Computed values

crystal  space group  system  experiment  functional  remark  result
AuGa2/GaAs(110) Schottky contact  -  -  -  r2SCAN with HSE06 band edges  this method failed a lab check: a barrier's change between two contacts on one III–V crystal; this method failed a lab check: a barrier's change between two nitrides or other such compounds on Si or Ge  φ_Bn 0.811 eV; φ_Bp 0.414 eV
(100) ordered Ta0.5Nb0.5B surface  Amm2  -  -  DFT (PBEsol)  -  surface energy γ 3.7 J m⁻²
Si0.71C0.23O0.06 glass (ρ = 2.424 g/cm³)  -  -  -  r2SCAN+rVV10  a learned potential made the glass; this method failed its lab check; its conductivities tend to be low  k_AF (T = 300 K) 0.759 W/(m K); thermal diffusivity (300 K) 0.421 mm²/s
RhTaTiV  P4mm  -  -  DFT (r2SCAN)  -  V/N 15 Å³ per atom
Fe4Ge  I4/m  -  -  DFT (r2SCAN)  -  d ln M/d ln V 0.71
hexagonal GaN  -  phosphorus–lithium complex (P(N)–Li(Ga))  -  DFT (r2SCAN)  Li_Ga–P_N can rearrange into a lower defect  minimum energy found with respect to the nearest pair for charge -2 and defect–defect distance 3.23 Å 0.08 eV; minimum energy found with respect to the nearest pair for charge -2 and defect–defect distance 3.73 Å 0.17 eV; minimum energy found with respect to the nearest pair for charge -2 and defect–defect distance 3.74 Å 0.20 eV; minimum energy found with respect to the nearest pair for charge -2 and defect–defect distance 4.54 Å 0.18 eV
KMnO6Ru  P312  -  -  DFT (r2SCAN)  -  E_f -1.4 eV atom⁻¹
Cd3S2Se  Fdd2  -  -  r2SCAN+rVV10  -  average electron effective mass 0.14 mₑ
L12 FePt3  Pm-3m  -  formation enthalpy -82.78 kJ/mol (high-temperature direct synthesis calorimetry)  BLYP  -  E_f -0.2 eV atom⁻¹
CaLa6Mg2  C2/m  -  -  DFT (r2SCAN)  -  ρλ figure of merit along the worst transport axis 40.6 ×10⁻¹⁶ Ω m²; transport spin polarization P_t 10 %
GeSSe9Ti4  Cm  keeping the Sn4GeSSe9 lattice  -  r2SCAN+D3(BJ)  -  nearest-neighbor distance averaged over all atoms 2.490 Å; Ti-site bond length averaged over the 6 nearest neighbours 2.589 Å
MnTe4Zn3  P-43m  -  -  r2SCAN+rVV10  -  √⟨u²⟩ per Cartesian component for Zn at 0 K 0.051 Å; √⟨u²⟩ per Cartesian component for Mn at 0 K 0.051 Å; √⟨u²⟩ per Cartesian component for Te at 0 K 0.040 Å